First-principles data

According to DFT (r2SCAN), MgZnS2 (magnesium zinc sulfide) (P1) (P1-ordered) has a V/N of 21.0 Å3/atom. At the DFT (r2SCAN) level, Zr2PdGe2 (zirconium palladium germanide) (C2/m) shows an average net Bader charge per Zr atom of 1.44 e, an average net Bader charge per Pd atom of -0.93 e and an average net Bader charge per Ge atom of -0.98 e. According to DFT (r2SCAN), NaCu2(SeO4)2(OH)2 (C2/m) has an electric field gradient V_zz at Se of 6.09 ×10²¹ V/m² and a Se quadrupolar asymmetry parameter η_Q of 0.58. According to DFT (r2SCAN), Ba(O2)2 (C2/c) has an average net Bader charge per Ba atom of 1.66 e and an average net Bader charge per O atom of -0.42 e. At the DFT (PBEsol) level, Cu2ScInW4O16 (C2) (remark: doubtful) shows an ε_∞ (isotropic average) of 8.761 and a long-wavelength index of refraction (isotropic average) of 2.960. According to hybrid DFT (HSE06), the S 2p3/2 core level of 1T-platinum disulfide has a BE relative to the VBM of 161.32 eV. According to r2SCAN+rVV10, ErMg(100) on an InN(11-20) substrate (remark: this method failed a lab check: work of separation) has a work of separation per unit area of 3.55 J/m^2. At the DFT-LDA level, chalcopyrite copper gallium diselenide shows a V/N of 21.0 Å3/atom. When CuGaSe2 (I-42d) is measured, the volume is 21.76 Å³/atom (293 K, diffraction). At the r2SCAN+U shifted to the HSE06 gap level, KNiIrF6 (potassium nickel iridium fluoride) (Imma) shows a photon energy hν at the 1 per micron onset of direct absorption of 4.24 eV, a theoretical optical absorption onset relative to E_g of 0.25 eV, a photon energy hν at the 10 per micron onset of direct absorption of 4.79 eV, a direct absorption coefficient at 589 nm of 0.00 per μm and a photovoltaic efficiency limit of a 0.5 μm film from direct optical transitions of 0.0 %. At the r2SCAN+rVV10 level, Ho3GaTe2 (holmium gallium telluride) (Immm) shows a mass density of 8.32 g/cm^3, a decomposition energy (negative if stable) of 20 meV atom⁻¹ and a DOS at the Fermi level of 0.25 per eV per atom. According to r2SCAN+rVV10, the 121Sb Mössbauer spectrum of Ba3Al2Sb4 (Pnma) has an average isomer shift relative to InSb of 0.88 mm/s. At the r2SCAN+rVV10 level, Cs3GaAs2 (cesium gallium arsenide) (P2_1/c) shows a Cs 5p orbital occupancy per atom of 5.9, a centre of gravity of the occupied Cs 5p states with respect to the top of the valence band of -9.56 eV, a Ga 4s orbital occupancy per atom of 1.1, a centre of gravity of the occupied Ga 4s states with respect to the top of the valence band of -6.45 eV, a Ga 4p orbital occupancy per atom of 2.0 and an As 4s orbital occupancy per atom of 1.6.